Simulation summary

Task: estimate the HSE06 hybrid DFT result for Va_{O} in TaVO5 [P2_1/c] (Wyckoff 4e, x = 0.01, y = 0.52, z = 0.26) (remark: further charges may be stable).
Answer: transition level above valence band (+2/+1) 2.98 eV and transition level below conduction band (+2/+1) 0.62 eV

Q: What does r²SCAN+U give for vanadium(III) oxide (V2O3) [P1]?
A: The hole mass (at 20° from [111]) is 9.8 m_e, the hole mass (at 16° from [11−1]) is 13 m_e and the hole mass (at 6° from [1−10]) is 30 m_e.

Task: estimate the r2SCAN meta-GGA result for YNiPdGe2 [I-4m2].
Answer: shear modulus 44.8 GPa, Young's modulus 120 GPa, Poisson ratio 0.34, density 7.74 g/cm³, hydrostatic bulk modulus 124 GPa and universal anisotropy index 0.32

Task: estimate the a dielectric-dependent hybrid+SOC result for the LaYO3/Ba0.5Pb0.5ZrO3 heterojunction, (001) orientation, at the in-plane lattice constant of LaYO3 (remark: this method failed a lab check: barrier for electrons).
Answer: electron barrier from the first layer into the second -1.880 eV

Q: What does r2SCAN meta-GGA give for Ba8SrAu5 [C2/m]?
A: The magnetisation is 0.005 T and the spin polarisation at Fermi level is 0.0 %.

Task: estimate the r2SCAN meta-GGA result for Na2S2O6·2H2O [Pnma].
Answer: bulk over shear modulus 1.65, longitudinal sound speed 4.62 km/s, transverse sound speed 2.67 km/s, mean sound speed 2.97 km/s, Debye temperature 394 K and minimum lattice thermal conductivity 1.1 W/(m K)

Task: estimate the r²SCAN+rVV10 result for the (10-10) facet of β-sodium disulfide [P6_3/mmc].
Answer: surface ionization energy 3.27 eV

Q: What does DFT (PBEsol) give for Mn11Pd21 [P4/mmm]?
A: The magnetic moment is 0.61 μB/atom.

Task: estimate the r2SCAN meta-GGA result for MnCo3NiAl4 [Cmmm].
Answer: bulk modulus 160 GPa

Task: estimate the r2SCAN meta-GGA result for La3Pt5 [C2/m].
Answer: electrons per atom (filled shells, La 5d) 2.0, band centre from the Fermi level (filled shells, La 5d) -2.88 eV, electrons per atom (filled shells, La 4f) 0.2, band centre from the Fermi level (filled shells, La 4f) -2.29 eV, electrons per atom (filled shells, Pt 5d) 9.0 and band centre from the Fermi level (filled shells, Pt 5d) -3.14 eV

Task: estimate the PBEsol+DMFT result for BaVN3 [Cmcm] (at 16 GPa).
Answer: largest lasting moment of a d shell in the paramagnet 0.071 μB and largest instantaneous moment of a d shell 1.625 μB

Task: estimate the r2SCAN meta-GGA result for V4Cr3Ir [P4/mmm].
Answer: field gradient Vzz (V) -0.16 ×10²¹ V/m², quadrupole coupling size (V) 0.195 MHz and highest NQR line (V) 0.041 MHz

Task: estimate the r²SCAN+U result for TlCu3O2 [F-43m].
Answer: computed least direct gap 1.51 eV

Q: What does r²SCAN+U give for RbIn2NpI6 [R3]?
A: The energy above hull is 39 meV/atom and the density is 4.39 g/cm³.

Q: What does HSE06 hybrid DFT give for BaAl2O(BO3)2 [R32]?
A: The electronic permittivity is 2.35, the refractive index is 1.53, the birefringence is 0.075, the reflectance below the gap is 0.044 and the electronic polarisability is 13.2 Å³ per formula unit.
When it is measured, the electronic permittivity is 2.3 (along c, square of the refractive index at the longest measured wavelength).

Task: estimate the r2SCAN meta-GGA result for ZrIn2Sb [P4mm].
Answer: states at Fermi level with spin-orbit coupling 0.41 per eV per atom

Task: estimate the r2SCAN meta-GGA result for V4MoRu3 [Pmmm].
Answer: bulk modulus 254 GPa

Task: estimate the DFT (PBEsol) result for ScMoN3 [Pmc2_1].
Answer: lowest optical phonon at the zone centre (negative if imaginary) 96.99 cm⁻¹

Q: What does PET-OMat-S (machine-learned potential) give for Sn4Zr4CN [C2/m]?
A: The lowest optical phonon at the zone centre (negative if imaginary) is -92.86 cm⁻¹.

Q: What does r2SCAN meta-GGA give for Sr2CuPaO6 [P2_1/c]?
A: The largest atomic moment is 0.98 μB, the magnetisation is 0.00 T and the lead of parallel spins over the best other order is -39 meV per magnetic atom.

Task: estimate the r²SCAN+rVV10 result for Tl3ICl2 [Immm].
Answer: formation energy -1.00 eV/atom

Task: estimate the PET-OMat-S (machine-learned potential) result for Sc4RhCo2Ag [R-3m].
Answer: bulk modulus 105 GPa

Q: What does r²SCAN+U give for double perovskite Ca2FeTaO6?
A: The bulk modulus is 177 GPa.

Task: estimate the r²SCAN+rVV10 result for Y5Rh2Te2 [Cmce].
Answer: mean Bader basin volume (Y) 17.0 Å³, mean Bader basin volume (Rh) 32.2 Å³ and mean Bader basin volume (Te) 41.4 Å³